DFT results

According to r2SCAN, Mn₂ScSe₃ (C2/m, no. 12) has a resistivity times mean free path along worst axis of 149 ×10⁻¹⁶ Ω m² and a spin polarisation of current of 18 %.

According to r2SCAN, Sr4MgNb3O12 (Im-3m) has a field gradient's asymmetry (Nb) of 0.00, a quadrupole coupling size (Nb) of 88.9 MHz and a highest NQR line (Nb) of 14.8 MHz.

At the r2SCAN level, a (010) slab of Co₇Fe₃ (C2/m, no. 12) (remark: on (010), next to Co and Fe) shows a barrier to splitting adsorbed H2 in r2SCAN of 0.13 eV, an energy of H2's fragments side by side in r2SCAN of -1.14 eV and a transition-state energy for splitting H2 in r2SCAN of -0.03 eV.

At the r2SCAN level, GeMg₂Rh₃ (P-3m1, no. 164) shows a resistivity times mean free path along worst axis of 22.8 ×10⁻¹⁶ Ω m².

At the r2SCAN level, CuSmSn (P6₃mc, no. 186) shows a resistivity at 300 K of 33 μΩ cm.

At the a dielectric-dependent hybrid with spin–orbit coupling level, the La₀.₅Y₀.₅Al₀.₇₅In₀.₂₅O₃/YScO₃ heterojunction (substrate: La₀.₅Bi₀.₅Al₀.₅Sc₀.₅O₃(001)) shows a hole barrier from the first layer into the second of -0.289 eV, a computed first layer's gap of 6.862 eV and a computed second layer's gap of 6.802 eV.

According to SG4, ordered RuGa₀.₅Al₀.₅ (P4/mmm, no. 123) has an elastic Debye temperature of 487.4 K.

According to r2SCAN shifted to the HSE06 gap with spin–orbit coupling, At₂HfO₇ (Cmcm, no. 63) has a refractive index at long wavelengths of 2.28, an electronic permittivity of 5.18, a refractive index at 589 nm of 2.42, a birefringence at long wavelengths of 0.467, a birefringence at 589 nm of 0.626 and a Abbe number of 10.

According to r2SCAN with spin–orbit coupling, holes in ZrP2S6 (P42/m) has a Seebeck coefficient at 900 K (doping 1e+18 per cm³) of 723 μV/K, a Seebeck coefficient at 900 K (doping 1e+19 per cm³) of 525 μV/K, a Seebeck coefficient at 900 K (doping 1e+20 per cm³) of 327 μV/K and a Seebeck coefficient at 900 K (doping 1e+21 per cm³) of 133 μV/K.

According to r2SCAN, Cu₂FeSc₈ (C2/m, no. 12) has a nearest neighbours (Sc–Cu) of 2.56 Å and a nearest neighbours (Sc–Fe) of 2.63 Å.

At the r2SCAN shifted to the HSE06 gap level, IrK₄O₅ (I4, no. 79) shows a computed onset above band gap of 0.04 eV, an onset of direct absorption at 10 per μm of 2.60 eV, a direct absorption at 589 nm of 0.00 per μm and an efficiency of an ideal solar cell 0.5 μm thick by direct absorption of 11.1 %.

At the r2SCAN+rVV10 level, Ni(IO3)2·4H2O (P21/c) shows a sizes of spin moments (with spin-orbit coupling, Ni) of 1.68 μB and a net spin moment (with spin-orbit coupling) of 2.00 μB per formula unit.

At the r2SCAN+rVV10 level, a (0001) slab of Al₆C₃N₂ (R-3m, no. 166) shows a surface energy of 1.1 J/m².

At the r2SCAN level, Nb₄Ta₃W (P4/mmm, no. 123) shows a states at the Fermi level of 1.16 per eV per atom.

At the r2SCAN level, a (110) slab of HfNbO₄ (I4₁md, no. 109) shows a surface energy of 1.2 J/m².

At the r2SCAN level, Ag₄InMg₅ (P4/mmm, no. 123) shows a nearest neighbours (Mg–Ag) of 2.86 Å and a nearest neighbours (Mg–In) of 3.12 Å.

At the r2SCAN level, Mg2Rh5ZnP2 (P4/mbm) shows a states at the Fermi level per eV per atom of its element (Rh 4d) of 0.30, a states at the Fermi level per eV per atom of its element (Zn 3d) of 0.007 and a states at the Fermi level per eV per atom of its element (P 3p) of 0.15.

According to self-consistent phonons (a learned potential corrected by r2SCAN, on DFT's structure as the potential relaxed it when warm), scandium vanadate (Cmcm, no. 63) (temperature: 300) has a lowest static frequency in the superlattice at 300 K by SCPH in a potential corrected to r2SCAN of 65 cm⁻¹, a static frequency of the softest mode that doubles the cell at 300 K by SCPH in a potential corrected to r2SCAN of 78 cm⁻¹, a static frequency of the lowest optical mode at Γ at 300 K by SCPH in a potential corrected to r2SCAN of 139 cm⁻¹, an anharmonicity σ, with zero-point motion, at 300 K by SCPH in a potential corrected to r2SCAN of 0.19, a volume at 300 K by SCPH in a potential corrected to r2SCAN of 13.12 Å³ per atom and a vibrational free energy at 300 K by SCPH in a potential corrected to r2SCAN of 51.7 meV per atom. Measurements on ScVO4 (I41/amd) find a volume of 11.72 Å³/atom (diffraction).

According to r2SCAN, HfNi₄P₄Zr₂ (Pm, no. 6) has a permittivity at 633 nm (ε1) of 7.1 and a permittivity at 633 nm (ε2) of 19.

According to r2SCAN+U+rVV10, TlFeScCl6 (C2) has a mean Bader charge (Tl) of 0.80 e, a mean Bader charge (Fe) of 1.38 e, a mean Bader charge (Sc) of 2.02 e and a mean Bader charge (Cl) of -0.70 e.

According to r2SCAN+rVV10, TiF4 (C2/c) has a field gradient Vzz (Ti) of -2.29 ×10²¹ V/m², a field gradient's asymmetry (Ti) of 0.40, a quadrupole coupling size (Ti) of 13.7 MHz and a highest NQR line (Ti) of 2.88 MHz.

According to r2SCAN, ScZrInGa (P4mm) has a mean interband ε2 from 800 to 2500 nm of 27.

According to r2SCAN, ordered Al₀.₅Ga₀.₅SbO₄ (P2, no. 3) ((001) plane strained biaxially by +1%, remaining dimensions unchanged) has a lowest optical phonon at the zone centre (negative if imaginary) of 173.7 cm⁻¹, a mean electronic relative permittivity of 4.005 and a long-wavelength refractive index (mean over directions) of 2.001.

According to HSE06, CaCl₆KNd (P-31c, no. 163) (remark: 4f levels left out) has a computed band gap of 6.4 eV.

According to r2SCAN, a (110) slab of Al₄Pt₁₃Y₆ (Im-3m, no. 229) (terminated by 2 Y over 4 Pt) has a work function of 3.6 eV.

According to PBEsol, double perovskite Ba2MoNiO6 (Fm-3m) (remark: not the ground state) has a Poisson's ratio (Hill average) of 0.285, a longitudinal speed of sound in a polycrystal of 6.001 km/s, a transverse speed of sound in a polycrystal of 3.292 km/s and an elastic Debye temperature of 468.4 K.

At the r2SCAN level, B₂Co₅Fe₂Si (P4/mbm, no. 127) shows a mean Bader charge (Fe) of 0.69 e, a mean Bader charge (Co) of -0.18 e, a mean Bader charge (Si) of 0.36 e and a mean Bader charge (B) of -0.41 e.

According to PBEsol, Br₂I₄InK₂Sc (P-1, no. 2) (constrained to the Rb₂ScInI₄Br₂ lattice) (remark: without LO-TO splitting) has a top optical phonon of 236 cm⁻¹.

According to r2SCAN, GeS₄Se₄V₄ (F-43m, no. 216) has a field gradient Vzz (Ge) of 0.25 ×10²¹ V/m², a field gradient's asymmetry (Ge) of 0.00, a quadrupole coupling size (Ge) of 1.17 MHz, a highest NQR line (Ge) of 0.195 MHz, a field gradient Vzz (V) of -2.12 ×10²¹ V/m² and a field gradient's asymmetry (V) of 0.37.

According to r2SCAN, BiO₉V₃ (C2/m, no. 12) has an electron self-trapping energy of 0.56 eV, a depth of the self-trapped electron's level of 1.21 eV and a depth of the level of an electron self-trapped on V of 1.21 eV.

At the r2SCAN+rVV10 with HSE06 band edges level, Li on Zn's site in MgCdZn2Se4 (I-42m) (in the growth that favours it most) (remark: further charges may be stable) shows a formation energy with Fermi level in mid gap of 0.15 eV.

According to r2SCAN+U shifted to the HSE06 gap, MgNiFeO(PO4)2 (Pnma) has a refractive index at 589 nm (along a) of 1.53, a refractive index at 589 nm (along b) of 1.14 and a refractive index at 589 nm (along c) of 1.36.